Simulation summary

1. Cu3Zn2O5 (C2): r2SCAN maximum local magnetic moment 0.59 μ_B, μ_0M_s 0.00 T, FM stabilisation energy against the most favourable competing order -49 meV per magnetic atom
2. CaMnAl₂O₆ (P2₁/c): r²SCAN+U (remark: the magnetic order is undecided) maximum local magnetic moment 2.62 μ_B
3. TiNb₄V₃O₁₀ (C2/c): r²SCAN+U maximum local magnetic moment 2.22 μ_B, μ_0M_s 0.00 T, FM stabilisation energy against the most favourable competing order -180 meV per magnetic atom
4. La₁₂Fe₆Sn (Im3̄): PBEsol maximum local magnetic moment 1.26 μ_B, μ_0M_s 0.05 T, absolute value of the spin polarization at E_F 19 %, FM stabilisation energy against the most favourable competing order -6 meV per magnetic atom
5. Sr₈Y₃Cu₈GaNb₄O₃₂ (Imm2): r2SCAN maximum local magnetic moment 0.53 μ_B, μ_0M_s 0.00 T
6. AgCoPO4 (P-1): r²SCAN+U maximum local magnetic moment 2.61 μ_B, μ_0M_s 0.00 T, FM stabilisation energy against the most favourable competing order -4 meV per magnetic atom
7. Lu3Mn3Ga2Si (P-62m): r2SCAN maximum local magnetic moment 3.75 μ_B, μ_0M_s 0.00 T, absolute value of the spin polarization at E_F 0.00 %, FM stabilisation energy against the most favourable competing order -136 meV per magnetic atom
8. CaFe2O4-type NaRu₂O₄: r2SCAN maximum local magnetic moment 0.80 μ_B, μ_0M_s 0.00 T, absolute value of the spin polarization at E_F 0.00 %, FM stabilisation energy against the most favourable competing order -10 meV per magnetic atom
9. vanadium dihydride (I4/mmm): r2SCAN maximum local magnetic moment 1.31 μ_B, μ_0M_s 0.00 T, absolute value of the spin polarization at E_F 0.00 %, FM stabilisation energy against the most favourable competing order -139 meV per magnetic atom
10. cobaltous fluoride (Pbcn): r²SCAN+U maximum local magnetic moment 2.64 μ_B, μ_0M_s 0.00 T, FM stabilisation energy against the most favourable competing order -14 meV per magnetic atom; vs experiment: CoF2 (P42/mnm): ordered moment = 2.57 μB (for Co, at a low temperature)
11. V72Ge23AsN24 (Fmm2): r2SCAN (remark: the magnetic order is undecided) maximum local magnetic moment 0.64 μ_B, μ_0M_s 0.01 T, absolute value of the spin polarization at E_F 0.00 %